Calculated properties

compound & space group & theory & result & measured \\
\hline
WCl3 & Pm-3m & r²SCAN+U & calculated min. direct gap 2.35 eV & - \\
AgBiS$_2$ & Pnnm, #58 & DFT-HSE06 & calculated min. direct gap 0.79 eV & - \\
PbSiO4 & I41/amd & DFT-HSE06 & calculated min. direct gap 2.04 eV & - \\
Cr$_3$F$_7$ & P$\bar{1}$, #2 & r²SCAN+U & calculated min. direct gap 2.44 eV & - \\
cubic perovskite CsMgCl3 & Pm-3m & r²SCAN+rVV10 & calculated min. direct gap 5.28 eV & CsMgCl3 (P63/mmc): band gap 8.5 eV \\
TlCuHfSe$_3$ & Cmcm, #63 & DFT-HSE06 & calculated min. direct gap 1.27 eV & - \\
Cs$_2$NbClF$_6$ & Fmm2, #42 & DFT-HSE06 & calculated min. direct gap 4.95 eV & - \\
CuSiB6 & Cmce & HSEsol & calculated min. direct gap 1.98 eV; mass density 3.71 g cm⁻³; energy relative to competing phases 38 meV per atom & - \\
BeHF & Pna2$_1$, #33 & r²SCANh & calculated min. direct gap 7.39 eV; mass density 1.57 g cm⁻³; energy relative to competing phases 54 meV per atom & - \\
Ge(NH$_2$)$_2$ & C2/c, #15 & DFT-HSE06 & calculated min. direct gap 1.92 eV & - \\
Ca$_2$Mg$_4$As$_3$P & P3m1, #156 & DFT-HSE06 & calculated min. direct gap 2.65 eV & - \\
Ag$_2$S & Cmcm, #63 & HSEsol & calculated min. direct gap 1.59 eV; mass density 5.94 g cm⁻³; energy relative to competing phases 53 meV per atom & Ag2S (P21/c): band gap 1.1 eV (approximate); Ag2S (acanthite (Ag2S III, monoclinic), P21/c): density 7.248 g/cm³ (298 K, X-ray diffraction) \\
Hg$_2$SiO$_4$ & I$\bar{4}$2d, #122 & DFT-HSE06 & calculated min. direct gap 4.45 eV; mass density 6.67 g cm⁻³; energy relative to competing phases 47 meV per atom & - \\
CaCuAs & P6$_3$/mmc, #194 & DFT-HSE06 & calculated min. direct gap 1.21 eV & - \\
Hg$_3$S$_2$Cl$_2$ & Cmcm, #63 & DFT-HSE06 & calculated min. direct gap 3.00 eV & Hg3S2Cl2 (Pm-3n): band gap 2.56 eV (powder, 295 K, diffuse reflectance) \\
SbPO$_4$ & P2$_1$/m, #11 & DFT-HSE06 & calculated min. direct gap 5.82 eV & - \\
SbOBr & P4/nmm, #129 & vdW-DF3-opt2 & calculated min. direct gap 1.89 eV & - \\
Cs2BaGe4 & R3m & DFT-HSE06 & calculated min. direct gap 1.80 eV & - \\
RbAgH$_2$ & I$\bar{4}$2d, #122 & DFT-r2SCAN & calculated min. direct gap 2.83 eV & - \\
ScAlF$_6$ & Fm$\bar{3}$m, #225 & DFT-HSE06 & calculated min. direct gap 9.22 eV & - \\
TlCuPdSe5 & P21/m & DFT-HSE06 & calculated min. direct gap 1.53 eV & - \\
Ca$_3$Si$_2$P$_4$ & P2$_1$/c, #14 & DFT-HSE06 & calculated min. direct gap 1.53 eV & - \\
Ca$_{18}$B$_7$N$_7$F$_{36}$ & P3, #143 & DFT-r2SCAN & calculated min. direct gap 5.32 eV & - \\
RbI$_2$Br & Pnma, #62 & r²SCAN+rVV10 & calculated min. direct gap 2.17 eV & - \\
CsLaFe2O5 & P21/c & r²SCAN+U & calculated min. direct gap 3.03 eV & - \\
TlOH & P21 & DFT-HSE06 & calculated min. direct gap 3.09 eV & - \\
CaMnS$_2$ & R$\bar{3}$m, #166 & DFT-r2SCAN & calculated min. direct gap 2.06 eV & - \\
SbPTe$_3$ & R3m, #160 & DFT-HSE06 & calculated min. direct gap 0.42 eV & - \\
HgSi$_2$S$_5$ & P$\bar{4}$, #81 & DFT-PBE & calculated min. direct gap 3.10 eV & - \\
RhSbTe & P213 & DFT-PBE & calculated min. direct gap 0.60 eV & - \\
AgNiCl$_4$ & P1, #1 & r²SCAN+U & calculated min. direct gap 0.46 eV & - \\
GaAlSe$_3$ & Cc, #9 & DFT-HSE06 & calculated min. direct gap 2.43 eV & - \\